{"formula": "h-BN", "sg": "P63/mmc", "case": "Li on B's site", "xc": "HSE06", "(0/1-) level relative to the valence band maximum [eV]": 2.53, "(0/1-) level's depth below the conduction band minimum [eV]": 2.99, "(1-/2-) level relative to the valence band maximum [eV]": 3.50, "(1-/2-) level's depth below the conduction band minimum [eV]": 2.02}
{"formula": "RbRhF6", "sg": "R-3", "xc": "r2SCAN", "splitting between the top valence band and the next same-spin band [eV]": 0.53}
{"formula": "BiY4Mg3", "sg": "R-3m", "xc": "PBEsol", "ΔEf [eV/atom]": -0.28}
{"formula": "Sr2CoO6H6", "sg": "P21/c", "xc": "r²SCAN+U", "∂Eg/∂p [meV/GPa]": -27.9, "calculated change in band gap per unit volumetric strain [eV]": 1.63, "d ln μ/d ln V of the magnetic moment μ": 0.02, "bulk modulus B [GPa]": 58.4}
{"formula": "Cu3CoPt4O8", "sg": "R-3m", "xc": "PBEsol", "average DOS within approximately ±0.4 eV of the Fermi level [states/eV per atom]": 0.790, "spin polarization near EF [%]": -3.77, "largest on-site spin moment [Bohr magnetons]": 0.164}
{"formula": "Ru2WMg", "sg": "Fm-3m", "xc": "r2SCAN", "optical reflectivity R at 450 nm [%]": 64, "optical reflectivity R at 550 nm [%]": 59, "optical reflectivity R at 633 nm [%]": 57, "optical reflectivity R at 650 nm [%]": 57}
{"formula": "Zr3O", "sg": "P6322", "xc": "r2SCAN", "middle principal plasma frequency normalised by the highest": 0.56, "flat-surface solar absorptance [%]": 45, "light transmittance τv of a layer of thickness 200 nm under daylight illumination [%]": 0.00, "plasmonic figure of merit −ε′/ε″ at 555 nm": 0.00, "reflectance (555 nm) [%]": 54, "polarization contrast in reflectance at 555 nm [points]": 2}
{"formula": "Al2In3Zr3", "sg": "P-62m", "xc": "HSE06", "B0 [GPa]": 97}
{"formula": "Sc3Zr3IrTe2", "sg": "P-62m", "xc": "PBEsol + SOC", "resistivity ρa at T = 300 K [uOhm cm]": 170, "ρc(300 K) [uOhm cm]": 47}
{"formula": "Sc3Y5S8", "sg": "R-3m", "xc": "r2SCAN", "bare Drude plasma energy [eV]": 6.05, "lowest plasmon frequency [eV]": 2.97, "optical transparency window width ΔE above the plasmon [eV]": 0.00, "plasmonic figure of merit −ε′/ε″ at 633 nm": 3.5, "solar absorptance αs (opaque) [%]": 23, "visible light transmission (VLT) through a 10 nm film [%]": 78}
{"formula": "Tl2Cs3Br5Cl2", "sg": "I4/mmm", "xc": "r²SCAN+rVV10", "CIELAB lightness L*": 38, "a*": -5, "b* value": 3, "CIELAB chroma": 6}
{"formula": "Fe2AgRbCl8", "sg": "C2/m", "xc": "r²SCAN+U+rVV10", "atomic volume [Å³/atom]": 28.3}
{"formula": "Rb2Te5", "sg": "C2/m", "xc": "r²SCAN+rVV10", "electron effective mass at 28° from the normal to the bc plane [m0]": 0.079, "conduction-band effective mass at 28° from the c axis [m0]": 2.0, "electron effective mass along b [m0]": 2.5}
{"formula": "film of Li2O (111) on LaGaO3 (110)", "xc": "r²SCAN+rVV10 with HSE06 band edges", "VBO (Li2O relative to LaGaO3) [eV]": 1.67, "CBO (Li2O relative to LaGaO3) [eV]": 2.84}
{"formula": "B20 RuGe", "sg": "P213", "xc": "PET-OMATPES (a learned potential that was trained on r²SCAN), at its own relaxed structure and not DFT's", "ΔEf [eV/atom]": -0.28}
{"formula": "ditin trioxide", "sg": "C2/m", "case": "n-type conduction", "xc": "HSE06 + SOC", "600 K Seebeck coefficient when doped to 1e+18 carriers per cubic centimeter [μV/K]": -511, "600 K Seebeck coefficient when doped to 1e+19 carriers per cubic centimeter [μV/K]": -315, "600 K Seebeck coefficient when doped to 1e+20 carriers per cubic centimeter [μV/K]": -139, "600 K Seebeck coefficient when doped to 1e+21 carriers per cubic centimeter [μV/K]": -73}
{"formula": "NbGa3 (001)/Ca3Ti2O7 (100) junction", "xc": "r²SCAN+rVV10", "remark": "this method failed a lab check: work of separation", "work of interfacial separation [J/m²]": 1.46}
{"formula": "PdTa", "sg": "P4/nmm", "xc": "r2SCAN", "ΔEf [eV/atom]": -0.37}
{"formula": "KCoPO4·H2O", "sg": "Pc", "xc": "r²SCAN+U", "C44 [GPa]": 14.5, "C55 [GPa]": 23.1, "C66 [GPa]": 29.1, "C15 [GPa]": -10.1, "C25 [GPa]": -0.7, "C35 [GPa]": -0.6}
{"formula": "CdCu2GeSe2S2", "sg": "Fmm2", "xc": "r2SCAN", "Pugh ratio (K/G)": 2.60, "longitudinal sound velocity [km/s]": 4.52, "shear-wave speed cs [km/s]": 2.28, "average acoustic velocity [km/s]": 2.55, "TD [K]": 274, "glass limit of κ_lat [W m-1 K-1]": 0.66}
{"formula": "half-Heusler BiPdEr", "experiment": "a = 6.595 Å (300 K, powder X-ray diffraction)", "xc": "r²SCAN+D3", "unit-cell edge length a [Å]": 6.596}
{"formula": "Ir4As4Te3Se", "sg": "R3", "xc": "r2SCAN", "ΔEf [eV/atom]": -0.51}
{"formula": "NiMgSrH4", "sg": "P213", "xc": "r2SCAN", "hull distance [meV/atom]": 0.0, "E_coh [eV/atom]": 3.00, "density ρ [g/cm^3]": 3.57}
{"formula": "CuPdP2O7", "sg": "C2/c", "xc": "r2SCAN", "C44 [GPa]": 75.0, "C55 [GPa]": 46.7, "C66 [GPa]": 44.4, "C15 [GPa]": -9.9, "C25 [GPa]": 19.1, "C35 [GPa]": 19.6}
{"formula": "ZnCd3Te4", "sg": "P-43m", "xc": "r²SCAN+rVV10", "specific heat c at T = 300 K [J/g·K]": 0.214}
{"formula": "PtPdNb6", "sg": "Pm-3", "xc": "r2SCAN", "dip position in the reflection spectrum [nm]": 580, "reflectance at the dip [%]": 64}
{"formula": "LaNiAl", "sg": "C2/m", "xc": "SevenNet-l3i5 (machine-learned potential)", "B0 [GPa]": 59}
{"formula": "RhPd3Te6", "sg": "R3", "xc": "r2SCAN", "C11 [GPa]": 129, "C12 [GPa]": 72.6, "C13 [GPa]": 77.1, "C33 [GPa]": 80.3, "C44 [GPa]": 19.2, "C14 [GPa]": 1.9}
{"formula": "Pb4MgS3Se2", "sg": "I4mm", "xc": "r2SCAN", "hole effective mass mh* harmonically averaged over directions [m0]": 0.288}
{"formula": "hP12-tungsten diboride", "sg": "P63/mmc", "case": "holes", "xc": "r²SCAN + SOC", "remark": "The undoped crystal's own electrons and holes change the coefficient by 10 μV/K or more up to 10²¹ per cm³ at 300 K, up to 10²¹ at 600 K and up to 10²¹ at 900 K, and the second set's often at heavier doping and lower temperature too. Those values, of which some even have their sign reversed, hang on the overlap, and on giving electrons and holes the same relaxation time. r2SCAN can close a real gap", "600 K Seebeck coefficient when doped to 1e+18 carriers per cubic centimeter [μV/K]": -5, "600 K Seebeck coefficient when doped to 1e+19 carriers per cubic centimeter [μV/K]": -5, "600 K Seebeck coefficient when doped to 1e+20 carriers per cubic centimeter [μV/K]": -5}
{"formula": "ZnNaLi2F6", "sg": "Fm-3m", "xc": "HSE06", "wavenumber of the lowest-lying optical phonon at the Brillouin zone centre (negative if imaginary) [cm-1]": -474.8}
{"formula": "AuPtAg10", "sg": "Fmmm", "case": "+1.5% biaxial strain in the (100) plane", "xc": "EAM (force field)", "remark": "without LO-TO splitting", "highest optical phonon frequency at Γ [cm-1]": 182}